Calculated properties

- SrMo5O8 [P21/c]: r2SCAN with the gap of HSE06, with independent particles film's extinction coefficient k at 633 nm 0.98, film's refractive index n at 633 nm 3.81
- monoclinic ordered In$_{0.5}$Al$_{0.5}$S [C2/m, No. 12]: r2SCAN + spin-orbit coupling valence spin splitting 0.00 meV, valence spin splitting coefficient α 0.00 eV Å, conduction spin splitting 0.00 meV, conduction spin splitting coefficient α 0.00 eV Å
- orthorhombic NaCsGeF$_6$ [Pbcm, No. 57]: r2SCAN (remark: has imaginary modes) most imaginary phonon frequency -19 cm-1, highest phonon frequency 648 cm-1, highest longitudinal phonon frequency at gamma 648 cm-1
- LiErP4O12 [C2/c]: r2SCAN (remark: 4f levels left out) gap slope with pressure 55.9 meV/GPa, theoretical gap slope with log volume -3.37 eV, theoretical least direct gap slope with log volume -3.44 eV, hydrostatic bulk modulus 60.3 GPa
- rhombohedral ZnCd$_3$S$_2$Te$_2$ [R3m, No. 160]: PBEsol shear modulus (Hill average) 17.18 GPa, Young's modulus (Hill average) 46.38 GPa, elastic constant C11 79.38 GPa, elastic constant C12 38.71 GPa, elastic constant C13 34.77 GPa, elastic constant C33 88.53 GPa
- hexagonal Sb$_3$S$_4$ [P6$_3$/m, No. 176]: PBEsol energy of formation -0.09 eV/atom
- MoN(10$\bar{1}$0)/Si(110) interface: r2SCAN+rVV10 with HSE06 band edges (remark: this method failed a lab check: a barrier's change between two metals on one substrate) electron barrier 0.251 eV, hole barrier 0.865 eV
- tetragonal CuRu$_2$Nb [P4/mmm, No. 123]: MACE-MPA-0 (machine-learned potential) (remark: doubtful: it relaxed to a cell whose proportions differ from the given one's by over 8%) elastic constant C44 139.6 GPa, Poisson's ratio (Hill average) 0.341, longitudinal speed of sound in a polycrystal 6.019 km/s, transverse speed of sound in a polycrystal 2.960 km/s, elastic Debye temperature 406.9 K
- orthorhombic V$_2$SrO$_5$ [Pmmn, No. 59], at 300 K: r2SCAN+U frequency below which heat is carried (50%) 65 cm-1, frequency below which heat is carried (90%) 350 cm-1
- trigonal ZnPt$_2$Sc$_3$ [P$\bar{3}$m1, No. 164]: r2SCAN field gradient Vzz (Zn) -1.64 ×10²¹ V/m², field gradient's asymmetry (Zn) 0.00, quadrupole coupling size (Zn) 4.84 MHz, highest NQR line (Zn) 1.45 MHz
- Tl2GeI4 [I4/mmm]: evGW0@r2SCAN theoretical band gap 1.14 eV
- monoclinic Y$_6$PSe$_3$S$_2$ [C2/m, No. 12]: r2SCAN volume 22.9 Å³/atom
- hexagonal ordered W$_{0.5}$Mo$_{0.5}$Se$_2$ [P$\bar{6}$m2, No. 187]: HSE06+D3 theoretical least direct gap 1.86 eV, density 8.73 g/cm³, energy above competing phases 2 meV/atom; vs expt.: W0.5Mo0.5Se2 (alloy, P63/mmc): smallest direct gap = 1.56 eV (optical absorption at room temperature)
- monoclinic Ru$_4$Ca$_3$SrO$_{12}$ [Pm, No. 6]: r2SCAN field gradient Vzz (Sr) -3.82 ×10²¹ V/m², field gradient's asymmetry (Sr) 0.90, quadrupole coupling size (Sr) 28.1 MHz, highest NQR line (Sr) 4.37 MHz
- cubic CoNaRb$_2$H$_6$ [Fm$\bar{3}$m, No. 225]: r2SCAN + spin-orbit coupling valence split off energy 0.095 eV, valence spin splitting 0.00 meV, valence spin splitting coefficient α 0.00 eV Å, conduction spin splitting 0.00 meV, conduction spin splitting coefficient α 0.00 eV Å
- K2ZnSi2O6 [C2221]: r2SCAN elastic constant (C44) 31.3 GPa, elastic constant (C55) 42.4 GPa, elastic constant (C66) 27.6 GPa
- tetragonal Ga$_3$RhCa [I4mm, No. 107]: PET-OMat-S (machine-learned potential) energy of formation -0.52 eV/atom
- Sc2Pd3Zn4 [C2/m]: r2SCAN plasma frequency 4.31 eV, rms Fermi velocity 6.21 ×10⁵ m/s, resistivity times mean free path 16.9 ×10⁻¹⁶ Ω m², lowest plasma frequency 3.50 eV, highest plasma frequency 4.97 eV, resistivity times mean free path along best axis 12.8 ×10⁻¹⁶ Ω m²
- monoclinic WMg$_2$AgO$_6$ [P2$_1$/c, No. 14]: r2SCAN theoretical band gap 0.56 eV
- trigonal Ru$_2$SrO$_6$ [P$\bar{3}$1m, No. 162], (10$\bar{1}$0) slab, terminated by 2 O, with Ru beneath: r2SCAN surface energy 1.19 J/m2
- Al₂BiAs [I-42d, no. 122]: r2SCAN+rVV10 net moment 0.00 μB/atom
- monoclinic SnZrS$_4$ [P2$_1$, No. 4]: PBEsol bulk modulus 78 GPa
- CaNiP₂ [I-4m2, no. 119]: r2SCAN daylight through a 10 nm film 52 %, width of hyperbolic range 0.00 eV, mean interband ε2 from 800 to 2500 nm 20
- tetragonal sodium aluminate (NaAlO$_2$) [P4$_1$2$_1$2, No. 92]: r2SCAN (remark: signs depend on the cell's orientation) electrons' part of the Pockels coefficient (r41) 0.00 pm/V
- monoclinic Fe$_2$SbSe$_3$ [Pm, No. 6]: r2SCAN bulk modulus 51 GPa
- rhombohedral Pt$_2$Co$_7$La$_3$ [R$\bar{3}$m, No. 166]: r2SCAN electrons per atom (filled shells, La 5d) 2.6, band centre from the Fermi level (filled shells, La 5d) -2.55 eV, electrons per atom (filled shells, La 4f) 0.2, band centre from the Fermi level (filled shells, La 4f) -1.75 eV, electrons per atom (filled shells, Co 3d) 7.7, band centre from the Fermi level (filled shells, Co 3d) -2.23 eV
- Ruddlesden-Popper Zn$_2$K$_3$F$_7$, +1.6% biaxial strain in the (100) plane: optB88-vdW theoretical band gap 4.37 eV
- monoclinic TlNBr [P2$_1$/c, No. 14]: r2SCAN+rVV10 nearest neighbours (N–N) 1.09 Å, nearest neighbours (Tl–Br) 3.07 Å
- orthorhombic InBaAsO [Pmc2$_1$, No. 26]: r2SCAN + spin-orbit coupling (remark: The undoped crystal's own electrons and holes change the coefficient by 10 μV/K or more up to 10¹⁸ per cm³ at 600 K and up to 10¹⁹ at 900 K, and the second set's often at heavier doping and lower temperature too. Those values hang on the gap, and on giving electrons and holes the same relaxation time. r2SCAN usually makes a gap too narrow. HSE06 gives these bands a gap of 1.08 eV) undoped carriers of each sign (600 K) 6.3e+16 per cm³, undoped carriers of each sign (900 K) 1e+18 per cm³
- cubic ZnAuNi$_6$N$_2$ [Fm$\bar{3}$m, No. 225]: r2SCAN reflectance (450 nm) 37 %, reflectance (550 nm) 37 %, reflectance (633 nm) 36 %, reflectance (650 nm) 39 %
- rhombohedral ordered K$_{0.5}$Na$_{0.5}$F [R$\bar{3}$m, No. 166]: r2SCAN electron density of states mass 0.55 m_e, effective density of conduction states at 300 K 1e+19 per cm³, distance to the next conduction band 2.84 eV, hole mass 7.0 m_e, hole density of states mass 8.3 m_e, effective density of valence states at 300 K 6e+20 per cm³
- orthorhombic magnesium telluromolybdate (MgMoTeO$_6$) [P2$_1$2$_1$2, No. 18]: r2SCAN+rVV10 (remark: without LO-TO splitting) top optical phonon 979 cm-1